First-principles data

Q: What does DFT-r2SCAN give for PdTaF6 (I4/mmm)?
A: The other spins edge below the valence band top is 0.64 eV and the other spins edge above the conduction band bottom is 1.31 eV.

Task: estimate the DFT-HSE06 result for Mg2PbHg3Se3Te3 (Cm).
Answer: energy of formation -0.63 eV/atom

Q: What does r²SCAN+rVV10 give for ScHf2Te4 (C2/m)?
A: The permittivity at 633 nm (ε1) is 7.1 and the permittivity at 633 nm (ε2) is 5.6.

Q: What does DFT-r2SCAN give for MgPd3B (C2)?
A: The colour CIELAB (L*) is 79, the colour CIELAB (a*) is 1, the colour CIELAB (b*) is 5 and the colour CIELAB (C*) is 5.

Task: estimate the r²SCAN+rVV10 shifted to the HSE06 gap result for Cs4CePm3S8 (R-3m) (remark: 4f levels left out).
Answer: computed onset above band gap 2.26 eV, onset of direct absorption at 10 per μm 5.14 eV, direct absorption at 589 nm 0.00 per μm and efficiency of an ideal solar cell 0.5 μm thick by direct absorption 2.9 %

Q: What does DFT-r2SCAN give for VW3Mo8 (Immm)?
A: The volume is 15.5 Å³/atom.

Task: estimate the DFT-r2SCAN result for Ni3ZnSi5 (C2/c).
Answer: interband ε2 (3 eV) 21 and interband ε2 (5 eV) 11

Task: estimate the r²SCAN+rVV10 result for CaSO4·2H2O (C2/c).
Answer: hole density of states mass 21 m_e, effective density of valence states at 300 K 2.3e+21 per cm³ and distance to the next valence band 0.00 eV

Q: What does DFT-r2SCAN give for PdPt2Zn3 (P4/mmm)?
A: The unscreened plasma energy of free electrons is 7.26 eV, the least unscreened plasma energy over polarisations is 6.54 eV, the lowest plasmon is 15.94 eV, the plasmonic quality −ε1/ε2 at 633 nm is 0.39, the sunlight absorbed by an opaque piece is 34 % and the daylight through a 10 nm film is 33 %.

Task: estimate the r²SCAN+rVV10 result for Pm-3m TmAu(110) on F-43m CdSe(110).
Answer: shortest distance across 2.68 Å and interface dipole -0.966 eV

Q: What does DFT-r2SCAN give for neutral vanadium on the tantalum site in ZrTaV4 (F-43m) (24-atom host supercell)?
A: The density of states within about 0.4 eV of the Fermi level is 1.686 states/eV per atom.

Q: What does DFT-r2SCAN give for BaCdScF7 (Cmcm)?
A: The mean electron mass is 0.73 m_e.

Task: estimate the PET-MAD-S 1.6 (machine-learned potential) result for MgAu2GeSe4 (I-42m).
Answer: volume 25.3 Å³/atom

Q: What does SevenNet-l3i5+D3(BJ) (machine-learned potential) give for brookite (TiO2)?
A: The volume is 10.8 Å³/atom.
Experiment gives it a volume of 10.72 Å³/atom (diffraction).

Task: estimate the DFT-r2SCAN result for NdNi2Al3 (P6/mmm).
Answer: mean Bader charge (Nd) 1.43 e, mean Bader charge (Ni) -2.00 e and mean Bader charge (Al) 0.85 e

Q: What does DFT-r2SCAN give for the (001) SrMn2As2 surface (I4/mmm)?
A: The surface energy is 0.62 J/m2.

Q: What does DFT-r2SCAN give for Pd8PtBi2 (Immm)?
A: The absorption of a small sphere in water (400 to 700 nm) is 17 μm²/μm³ and the absorption of a small sphere in water (700 to 1350 nm) is 3.6 μm²/μm³.

Q: What does HSE06 + SOC give for electrons as charge carriers in Ca3Zr2O7 (Cmcm)?
A: The highest power factor over relaxation time (with a coefficient of at least 100 microvolt per K, 600 K) is 14 ×10¹⁰ W/(m K² s).

Task: estimate the G0W0+BSE result for Cs3TlF4 (R3m) (-1% biaxial strain in the (0001) plane).
Answer: binding energy of the lowest direct exciton 1.584 eV, energy of the lowest bright exciton 5.701 eV and refractive index at 589 nm with excitons 1.668

Task: estimate the QSGW with the vertex result for CaBi2O6 (P-31m).
Answer: band gap by QSGW with the vertex 3.55 eV and least direct gap by QSGW with the vertex 3.70 eV

Task: estimate the r²SCAN with HSE06 band edges result for copper on the magnesium site (Cu_{Mg}) in Rb4Mg3H10 (Cmce) (Wyckoff position 8f (0, 0.12, 0.84), chemical potentials set by the host's decomposition products) (remark: further charges may be stable).
Answer: formation energy with Fermi level at valence band top (charge +3) -1.26 eV, formation energy with Fermi level at valence band top (charge +2) -0.53 eV, formation energy with Fermi level at valence band top (charge +1) 0.11 eV, formation energy with Fermi level at valence band top (charge 0) 2.46 eV and formation energy with Fermi level at valence band top (charge -1) 4.95 eV

Q: What does DFT-r2SCAN give for Zr3Ir2CuGa2Al (Amm2)?
A: The interband ε2 (3 eV) is 16 and the interband ε2 (5 eV) is 12.

Task: estimate the DFT-r2SCAN result for Ba2Sr3Ca7 (P2/m).
Answer: volume 51.3 Å³/atom

Task: estimate the DFT-r2SCAN result for La6FeGe2S14 (P3).
Answer: nearest neighbours (Ge–S) 2.18 Å, nearest neighbours (Fe–S) 2.58 Å and nearest neighbours (La–S) 2.85 Å

Task: estimate the phonons alone in r²SCAN, at 300 K result for Y5Al2O2 (Imma).
Answer: mean free path of electrons at 300 K in r2SCAN, with any correction for spin-orbit coupling 3.0 nm and phonon-limited resistivity at 300 K 124.19 μΩ cm

Q: What does r²SCAN+D4 give for YSe5 (Cmcm)?
A: The volume is 27.8 Å³/atom.

Task: estimate the DFT-r2SCAN result for In3AlSb4 (I-42m).
Answer: Frohlich coupling (hole) 0.12 and Frohlich coupling (electron) 0.045

Q: What does DFT-r2SCAN give for ScPd2Cu3 (C2/c)?
A: The width of hyperbolic range is 0.00 eV and the mean interband ε2 from 800 to 2500 nm is 39.

Q: What does r²SCAN+rVV10 with HSE06 band edges give for the tetragonal Ba2PbO4(110)/cubic CdTe(110) heterointerface?
A: The valence offset (film less substrate) is -1.65 eV and the conduction offset (film less substrate) is -0.53 eV.

Task: estimate the r²SCAN+rVV10 with HSE06 band edges result for cadmium on the silver site (Cd_{Ag}) in AgCuCdSiTe4 (I-4) (in the growth limit that most favours this defect).
Answer: formation energy with Fermi level in mid gap 0.55 eV

Q: What does DFT (LDA) give for SrYGa4 (I-4m2)?
A: The volume is 21.6 Å³/atom.

Q: What does SevenNet-0 (machine-learned potential) give for ScTiMn4 (F-43m)?
A: The shear modulus (Hill average) is 36.32 GPa, the Young's modulus (Hill average) is 102.2 GPa, the elastic constant C11 is 219.7 GPa, the elastic constant C12 is 164.8 GPa, the elastic constant C44 is 43.77 GPa and the Poisson's ratio (Hill average) is 0.407.